DFT results

1. Ba₂NF (R3̄m, no. 166), holes in the valence band: r2SCAN + spin-orbit coupling (remark: The undoped crystal's own electrons and holes change the coefficient by 10 μV/K or more up to 10¹⁹ per cm³ at 900 K, and the second set's often at heavier doping and lower temperature too. Those values, of which some even have their sign reversed, hang on the gap, and on giving electrons and holes the same relaxation time. r2SCAN usually makes a gap too narrow. HSE06 gives these bands a gap of 1.89 eV) Seebeck coefficient α for a doping density of 1e+18/cm³ at 300 K 798 uV/K, Seebeck coefficient α for a doping density of 1e+19/cm³ at 300 K 599 uV/K, Seebeck coefficient α for a doping density of 1e+20/cm³ at 300 K 402 uV/K, Seebeck coefficient α for a doping density of 1e+21/cm³ at 300 K 206 uV/K
2. GaAs, gallium-site boron (BGa): HSE06 spin magnetic moment in the 0 charge state 0 μ_B
3. cubic GaN (100) with a B1 MgO (100) overlayer: r2SCAN+rVV10 work of separation W_sep 1.33 J/m², shortest nearest-neighbor distance across the interface 1.91 angstrom, interface dipole Δ -1.23 eV
4. Zr₈C₄O (P4̄m2, no. 115), +1% biaxial strain in the (001) plane: PBEsol volume 15.6 Å³/atom
5. SrSnO₂ (Pmmn, no. 59): HSE06 calculated band gap 1.79 eV
6. Zr₂V₆Sb₉ (P4/nmm, no. 129): r2SCAN Fermi-level DOS including spin-orbit effects 0.54 per eV per atom
7. VW₃Mo₈ (Immm, no. 71): r2SCAN ρλ figure of merit along the worst transport axis 8.15 ×10⁻¹⁶ Ω m²
8. AlCrW2O8 (P2/c): r2SCAN+U and HSE06 position of the strongest infrared absorption band 603 cm⁻¹, intensity of the strongest IR band 2112 km/mol, summed IR intensity ΣI_IR 14610 km/mol, maximum polar LO phonon wavenumber 841 cm⁻¹
9. Li2CaMgAl2N4 (P-1), pH: 7: a Pourbaix diagram (r2SCAN, with tabulated energies of ions and oxides) Gibbs free energy relative to the stable Pourbaix phases at 1.23 V and pH 7 3.20 eV atom⁻¹, proportion of atoms other than O and H forming aqueous or gaseous species at 1.23 V and pH 7 80 %
10. K₂NaCu₂Br₆ (C2/m, no. 12): r2SCAN+rVV10 net magnetization 0.09 μ_B/atom
11. GdRh3B (Pm-3m): r2SCAN ε_1 at 633 nm 15, absorptive part ε_2 of the complex permittivity for 633 nm light 30
12. NbNi₄Zn₃ (R3̄m, no. 166): r2SCAN electric field gradient V_zz at Nb 2.50 ×10²¹ V/m², η_Q(Nb) 0.00, absolute value of the nuclear quadrupole coupling constant of niobium 19.4 MHz, highest Nb NQR frequency 3.23 MHz
13. BaCaPd2P2 (P-3m1): r2SCAN Ba 5p PDOS per atom integrated over occupied states 6.0, occupied Ba 5p band center relative to the Fermi level -13.22 eV, Pd 4d PDOS per atom integrated over occupied states 9.4, occupied Pd 4d band center relative to the Fermi level -3.08 eV, P 3p PDOS per atom integrated over occupied states 4.3, occupied P 3p band center relative to the Fermi level -2.65 eV
14. NbSi₃C₂Ge₂ (P4̄m2, no. 115): SevenNet-l3i5 (machine-learned potential) formation enthalpy 0.13 eV atom⁻¹
15. NbV₅Sb₂ (P4̄m2, no. 115): r2SCAN mean Bader effective charge Q_B of Nb 0.26 e, mean Bader effective charge Q_B of V 0.47 e, mean Bader effective charge Q_B of Sb -1.30 e
16. AlPSe₄ (P4̄2c, no. 112): r2SCAN+rVV10 maximum phonon frequency 480 cm⁻¹, phonon band center 205 cm⁻¹, Debye temperature θ_D from the average phonon frequency 393 K, widest phononic band gap 67 cm⁻¹, vibrational zero-point energy 38.1 meV atom⁻¹, specific isochoric heat capacity c_v at T = 298 K 0.358 J/(g K)